First-principles data

We ran PET-OMAD-S (machine-learned potential) on Ca2Zn3Al (Cm) and found that its lowest optical phonon at the zone centre (negative if imaginary) is 84.71 cm⁻¹.

When Sr2TeBr2 (R-3m) is calculated with HSE06+D3, the lowest optical phonon at the zone centre (negative if imaginary) is 53.21 cm⁻¹.

When Li2MgI4 (Cmmm) (using the Li2CdI4 cell parameters) is calculated with r2SCAN+D3(BJ), the lowest optical phonon at the zone centre (negative if imaginary) is 50.96 cm⁻¹, the mean electronic relative permittivity is 3.821 and the long-wavelength refractive index (mean over directions) is 1.955.

When Sr2CuO2ClI (I4mm) is calculated with PET-OMat-S (machine-learned potential), the lowest optical phonon at the zone centre (negative if imaginary) is 58.43 cm⁻¹.

We ran LDA on ScAgIn2 (Fm-3m) and found that its lowest optical phonon at the zone centre (negative if imaginary) is 93.49 cm⁻¹.

When 15R-SiC is calculated with r2SCAN, the lowest optical phonon at the zone centre (negative if imaginary) is 170.5 cm⁻¹, the mean electronic relative permittivity is 6.612, the long-wavelength refractive index (mean over directions) is 2.571 and the birefringence (extraordinary less ordinary index) is 0.043. Measurements on it find an electronic permittivity of 6.52 (15R, in the basal plane, 300 K) and a refractive index of 2.65 (15R, in the basal plane). Measurements on SiC (15-layer polytype, R3m) find a size of the birefringence of 0.0474 (doped, at 584 nm, interference fringes in a prism).

We ran PBEsol on Mg2HgZn2Se5 (I-4m2) (pressure: 0.5 GPa) and found that its lowest optical phonon at the zone centre (negative if imaginary) is 27.32 cm⁻¹.

We ran PBEsol on LuWF6 (Fm-3m) and found that its lowest optical phonon at the zone centre (negative if imaginary) is 56.04 cm⁻¹.

We ran PET-MAD-S 1.6 (machine-learned potential) on SrGeF6 (R-3) and found that its lowest optical phonon at the zone centre (negative if imaginary) is 94.07 cm⁻¹.

We ran rVV10 on Cd3InAlS6 (R3m) (on the lattice of Zn3InAlS6) and found that its lowest optical phonon at the zone centre (negative if imaginary) is -30.81 cm⁻¹.

We ran PBEsol on Cs2CaCd2S4 (C2/m) ([100] axis strained uniaxially by +2.4%) and found that its lowest optical phonon at the zone centre (negative if imaginary) is 40.86 cm⁻¹, its mean electronic relative permittivity is 4.778 and its long-wavelength refractive index (mean over directions) is 2.186.

When InAl2Sb3 (Imm2) ([010], [100] shear strain component = +0.75%) is calculated with PBEsol, the lowest optical phonon at the zone centre (negative if imaginary) is 48.35 cm⁻¹.

We ran LDA on WH (P6_3/mmc) ((0001) biaxial strain, ε = -3%) and found that its lowest optical phonon at the zone centre (negative if imaginary) is 150.6 cm⁻¹.

When CsRbNa2S2 (P4mm) is calculated with HSE06, the lowest optical phonon at the zone centre (negative if imaginary) is 57.57 cm⁻¹.

When cubic Fe3O4 (pressure: 15 GPa) is calculated with r2SCAN, the lowest optical phonon at the zone centre (negative if imaginary) is 130.3 cm⁻¹.

When InGa4As5 (R3m) is calculated with PBEsol, the lowest optical phonon at the zone centre (negative if imaginary) is 36.74 cm⁻¹.

We ran PBEsol on Mg3ZnO4 (Cmmm) (at 4 GPa) and found that its lowest optical phonon at the zone centre (negative if imaginary) is 162.7 cm⁻¹, its mean lattice thermal conductivity at 300 K is 22.42 W/(m K) and its mean lattice thermal conductivity at 300 K with a single isotope of each element is 23.46 W/(m K).

We ran PBEsol on ZrAuZn4 (P6/mmm) and found that its lowest optical phonon at the zone centre (negative if imaginary) is 67.65 cm⁻¹.

We ran HSE06 on V2Ta3 (R-3m) and found that its lowest optical phonon at the zone centre (negative if imaginary) is 107.0 cm⁻¹.

When SBr (Aea2) (pressure: 6 GPa) is calculated with PET-OMat-S+D3(BJ) (machine-learned potential), the lowest optical phonon at the zone centre (negative if imaginary) is 46.77 cm⁻¹.

We ran PBEsol on Ba10SrLa (I4/mmm) and found that its lowest optical phonon at the zone centre (negative if imaginary) is 31.44 cm⁻¹.

When W3S5Te (Cm) is calculated with rVV10, the lowest optical phonon at the zone centre (negative if imaginary) is 108.3 cm⁻¹.

When FeNiCu2 (I-4m2) is calculated with HSE06, the lowest optical phonon at the zone centre (negative if imaginary) is 167.6 cm⁻¹.

When CdLu2SiO6 (R-3) is calculated with r2SCAN, the lowest optical phonon at the zone centre (negative if imaginary) is 109.8 cm⁻¹, the mean electronic relative permittivity is 4.032, the long-wavelength refractive index (mean over directions) is 2.008 and the birefringence (extraordinary less ordinary index) is -0.099.